r2SCAN meta-GGA run on MnFe4SiB2 in I4/mcm finished: shear modulus G = 127 GPa, Young's modulus (Y) = 317 GPa, Poisson's ratio = 0.24, mass density = 6.90 g/cm^3, bulk modulus B = 207 GPa, universal elastic anisotropy index = 0.19
r2SCAN meta-GGA run on Ti4PdBi2 in I4/mcm finished: shear modulus G = 43.1 GPa, Young's modulus (Y) = 111 GPa, Poisson's ratio = 0.28, mass density = 8.28 g/cm^3, bulk modulus B = 82.1 GPa, universal elastic anisotropy index = 0.18
r2SCAN meta-GGA run on KBaPO4 in Pnma finished: shear modulus G = 31.1 GPa, Young's modulus (Y) = 79.7 GPa, Poisson's ratio = 0.28, mass density = 4.13 g/cm^3, bulk modulus B = 61.0 GPa, universal elastic anisotropy index = 0.13 [measured: KBaPO4 (Pnma): density 4.14 g/cm³ (Eu-doped)]
r2SCAN meta-GGA run on alpha-alane (aluminium hydride) finished: shear modulus G = 49.0 GPa, Young's modulus (Y) = 103 GPa, Poisson's ratio = 0.05, mass density = 1.49 g/cm^3, bulk modulus B = 35.8 GPa, universal elastic anisotropy index = 0.91 [measured: density 1.48 g/cm³, bulk modulus 45.3 GPa (powder, synchrotron X-ray diffraction in a diamond anvil cell to about 50 GPa)]
r2SCAN meta-GGA run on Sr21Sm2O24 in P2/m finished: shear modulus G = 57 GPa, Young's modulus (Y) = 142 GPa
r2SCAN meta-GGA run on Mg3RuPd2Sn3 in P-62m finished: shear modulus G = 35.9 GPa, Young's modulus (Y) = 96.0 GPa, Poisson's ratio = 0.34, mass density = 7.39 g/cm^3, bulk modulus B = 94.5 GPa, universal elastic anisotropy index = 0.25
r2SCAN meta-GGA run on Ta2PdPt in Cmmm finished: shear modulus G = 102 GPa, Young's modulus (Y) = 269 GPa, Poisson's ratio = 0.32, mass density = 17.1 g/cm^3, bulk modulus B = 245 GPa, universal elastic anisotropy index = 2.0
r2SCAN+rVV10 run on Tl2Cd3Te4 in Pm, NSP calculation finished: shear modulus G = 10.9 GPa, Young's modulus (Y) = 29.6 GPa
r2SCAN meta-GGA run on Sr2Pt2Cu in Immm finished: shear modulus G = 33.3 GPa, Young's modulus (Y) = 87.4 GPa, Poisson's ratio = 0.31, mass density = 9.20 g/cm^3, bulk modulus B = 76.2 GPa, universal elastic anisotropy index = 0.52
r2SCAN+rVV10 run on SrCa8Bi6 in R-3 finished: shear modulus G = 15.5 GPa, Young's modulus (Y) = 39.8 GPa, Poisson's ratio = 0.29, mass density = 5.12 g/cm^3, bulk modulus B = 29.1 GPa, universal elastic anisotropy index = 1.6
r2SCAN meta-GGA run on CaCo2Ga in R-3m finished: shear modulus G = 34.3 GPa, Young's modulus (Y) = 89.7 GPa, Poisson's ratio = 0.31, mass density = 5.02 g/cm^3, bulk modulus B = 72.1 GPa, universal elastic anisotropy index = 6.0
r2SCAN+rVV10 run on sodium hexabromoplatinate in R-3 finished: shear modulus G = 9.3 GPa, Young's modulus (Y) = 23.6 GPa, Poisson's ratio = 0.27, mass density = 4.84 g/cm^3, bulk modulus B = 16.4 GPa, universal elastic anisotropy index = 0.82
r2SCAN meta-GGA run on ZrNi2Rh in P4/mmm finished: shear modulus G = 95.7 GPa, Young's modulus (Y) = 247 GPa, Poisson's ratio = 0.29, mass density = 9.45 g/cm^3, bulk modulus B = 196 GPa, universal elastic anisotropy index = 0.33
r2SCAN meta-GGA run on TmPd2Si in Pnma finished: shear modulus G = 55 GPa, Young's modulus (Y) = 147 GPa
r2SCAN meta-GGA run on Ca3Pd2Zn2As4 in P-3m1 finished: shear modulus G = 33.9 GPa, Young's modulus (Y) = 87.9 GPa, Poisson's ratio = 0.30, mass density = 5.43 g/cm^3, bulk modulus B = 69.2 GPa, universal elastic anisotropy index = 0.36
r2SCAN meta-GGA run on ScNi5Al4 in P4/mmm finished: shear modulus G = 65.1 GPa, Young's modulus (Y) = 172 GPa, Poisson's ratio = 0.32, mass density = 5.95 g/cm^3, bulk modulus B = 160 GPa, universal elastic anisotropy index = 2.3